| formula | space group | functional | remark | result | measured |
|---|---|---|---|---|---|
| orthorhombic BaSi2O5 | - | HSE06 hybrid DFT | - | calculated smallest direct band-gap energy Eg,dir 6.77 eV | - |
| KBiPo2 | R-3m, No. 166 | HSE06 hybrid DFT | - | calculated smallest direct band-gap energy Eg,dir 1.02 eV; calculated E_gap with SO coupling 0.00 eV | - |
| alpha-spodumene (LiAlSi2O6) | - | HSE06 hybrid DFT | - | calculated smallest direct band-gap energy Eg,dir 7.64 eV | - |
| AgMoBr6 | R-3, No. 148 | HSE06 hybrid DFT | In HSE06's run a moment on Mo fell from 1.90 to 1.03 μB. In many like cases that we examined, a state that kept its moment lay lower in HSE06, so this gap may be a higher state's, and far off | calculated smallest direct band-gap energy Eg,dir 0.30 eV | - |
| Hf2RuPdBi2 | I-42d, No. 122 | HSE06 hybrid DFT | - | calculated smallest direct band-gap energy Eg,dir 0.55 eV; calculated E_gap with SO coupling 0.57 eV; calculated smallest same-k valence-to-conduction gap with SOC 0.57 eV | - |
| BaMnS3 | C2/c, No. 15 | HSE06 hybrid DFT | - | calculated smallest direct band-gap energy Eg,dir 0.85 eV | - |
| AuInTe2 | I-42m | GW (G0W0 from r2SCAN) | - | calculated smallest direct band-gap energy Eg,dir 2.05 eV; QP renormalization factor Z_VBM 0.77; spectral weight of the quasiparticle peak at the CBM 0.79; calculated E_gap with SO coupling 1.92 eV; calculated smallest same-k valence-to-conduction gap with SOC 1.92 eV | - |
| RbGeBr3 | R3m, No. 160 | HSE06 hybrid DFT | - | calculated smallest direct band-gap energy Eg,dir 1.26 eV; calculated E_gap with SO coupling 1.20 eV | RbGeBr3 (perovskite): band gap = 2.74 eV |
| HgCd2Te3 | Cc, No. 9 | HSE06 hybrid DFT | - | calculated smallest direct band-gap energy Eg,dir 0.95 eV | - |
| chalcopyrite AgAlSe2 | - | r2SCAN0 | - | calculated smallest direct band-gap energy Eg,dir 3.37 eV | band gap = 2.55 eV |
| SrGa2S4 | Fddd, No. 70 | HSE06 hybrid DFT | - | calculated smallest direct band-gap energy Eg,dir 4.01 eV; calculated E_gap with SO coupling 3.99 eV | band gap = 4.4 eV (orthorhombic) |
| Ge2SeS3 | P2/c | HSE06 hybrid DFT | - | calculated smallest direct band-gap energy Eg,dir 1.87 eV | - |
| C12H12Br2HgN2 | P-1, No. 2 | r2SCAN+rVV10 | - | calculated smallest direct band-gap energy Eg,dir 2.61 eV; calculated E_gap with SO coupling 2.56 eV | - |
| Ca2Cu(Te2O4F2)(TeO3)2 | P-1, No. 2 | HSE06 hybrid DFT | - | calculated smallest direct band-gap energy Eg,dir 4.08 eV; calculated E_gap with SO coupling 4.04 eV | - |
| K3MnZr2Te6 | C2/m, No. 12 | HSE06 hybrid DFT | - | calculated smallest direct band-gap energy Eg,dir 0.72 eV; calculated E_gap with SO coupling 0.67 eV | - |
| Ac2MnInO6 | C2/m, No. 12 | HSE06 hybrid DFT | - | calculated smallest direct band-gap energy Eg,dir 2.91 eV; calculated E_gap with SO coupling 2.31 eV | - |